Calculated properties

[DFT-r2SCAN] Zr3NiIr2InGa2 (Amm2): electrons per atom (filled shells, In 5s) = 1.1, band centre from the Fermi level (filled shells, In 5s) = -6.27 eV, electrons per atom (filled shells, In 5p) = 2.4, band centre from the Fermi level (filled shells, In 5p) = -3.02 eV, electrons per atom (filled shells, Ga 4s) = 1.2, band centre from the Fermi level (filled shells, Ga 4s) = -6.90 eV
[DFT-r2SCAN] Y2CuAu (Fm-3m): energy of formation = -0.6 eV/atom
[DFT-r2SCAN] LaNi3Pt2 (Cmmm): log moment slope with log volume = 1.80, hydrostatic bulk modulus = 167 GPa
[r2SCAN+rVV10 shifted to the HSE06 gap] C12H16O5 (P-1): onset of direct absorption at 1 per μm = 5.29 eV, calculated onset above band gap = 0.02 eV, onset of direct absorption at 10 per μm = 5.32 eV, direct absorption at 589 nm = 0.00 per μm, efficiency of an ideal solar cell 0.5 μm thick by direct absorption = 0.0 %
[DD-r2SCANH with spin-orbit coupling] Ga2GeS (I-42d): excess of the least direct gap over the band gap by DD-r2SCANH = 0.00 eV
[DFT-r2SCAN] SrCaRuO4 (I4mm): interband ε2 (3 eV) = 2.3, interband ε2 (5 eV) = 2.5
[DFT-r2SCAN] Sr4Ru6O18F (I23): mean Bader basin volume (Sr) = 17.3 Å³, mean Bader basin volume (Ru) = 9.5 Å³, mean Bader basin volume (O) = 12.9 Å³, mean Bader basin volume (F) = 17.6 Å³
[DFT-r2SCAN] Fe4Ni5Zn (Pmmm), neutral V_Ni center: change of the net moment by a vacancy = -0.29 μB
[a dielectric-dependent hybrid with spin–orbit coupling] Na0.5Ag0.5TaO3/KTaO3 heterojunction on a (001) K0.5Ag0.5TaO3 substrate (remark: this method failed a lab check: barrier for electrons): electron barrier from the first layer into the second = -0.320 eV
[PET-OMat-S (machine-learned potential)] Ag2CdGeSe3Te (Cm): energy of formation = -0.3 eV/atom
[dielectric-dependent PBE0] GaN with a Si0.9Pr0.1O1.95 overlayer (remark: a learned potential made the glass; 4f levels left out): calculated insulator gap = 8.872 eV
[r2SCAN with spin–orbit coupling] LiBi3O4I2 (Amm2): valence spin splitting = 8 meV, conduction spin splitting = 240 meV, conduction spin splitting coefficient α = 1.8 eV Å
[DFT-HSE06] D03 Fe3Ga: lattice constant a = 5.912 Å; vs measured: a = 5.812 Å
[DFT-HSE06] rock-salt HoBi: undoped conductivity over relaxation time (300 K) = 120 ×10¹⁸ per Ω m s, undoped conductivity over relaxation time (600 K) = 120 ×10¹⁸ per Ω m s, undoped conductivity over relaxation time (900 K) = 120 ×10¹⁸ per Ω m s
[DFT-r2SCAN] Ba2NiZn6 (P-3m1): interband ε2 (0.5 eV) = 74, interband ε2 (0.75 eV) = 57, interband ε2 (1 eV) = 25, interband ε2 (1.25 eV) = 23, interband ε2 (1.5 eV) = 18, interband ε2 (2 eV) = 12
[DFT-r2SCAN] NiPd5Zn4 (P4/mmm): nearest neighbours (Ni–Pd) = 2.58 Å, nearest neighbours (Pd–Zn) = 2.60 Å
[r2SCAN+rVV10] amorphous Zn50Ge26In13Sn11 oxide (remark: a learned potential made the glass; this method failed its lab check; its conductivities tend to be low): Allen-Feldman thermal conductivity (600 K) = 0.831 W/(m K)
[r2SCAN+rVV10 shifted to the HSE06 gap] Ag6Br5F (P3m1): refractive index at long wavelengths = 2.06, electronic permittivity = 4.24, refractive index at 589 nm = 2.18, birefringence at long wavelengths = 0.125, birefringence at 589 nm = 0.212, onset of direct absorption at 1 per μm = 2.30 eV
[r2SCAN+rVV10] CaLa2GaN (P4/mmm): shear modulus = 46.3 GPa, Young's modulus = 113 GPa, Poisson ratio = 0.22, density = 5.40 g/cm³, hydrostatic bulk modulus = 68.3 GPa, universal anisotropy index = 0.05
[r2SCAN+rVV10] LiBaMg2MnO4(PO4)2 (P-3): energy of formation = -2.5 eV/atom
[DFT-r2SCAN] BaSrCuO3 (C2/m), (100) slab, terminated by BaSrO2 over Cu2O2: tensile surface stress averaged over directions = 2.1 N/m
[r2SCAN+rVV10] Cs2LiBiCl6 (Fm-3m): energy of formation = -1.9 eV/atom
[DFT-PBEsol] Y6Al2N (Fm-3m): calculated band gap = 0.0 eV
[r2SCAN+U] RbBa2PuO6 (P21/c): sizes of spin moments (with spin-orbit coupling, Pu) = 1.14 μB, net spin moment (with spin-orbit coupling) = 0.97 μB per formula unit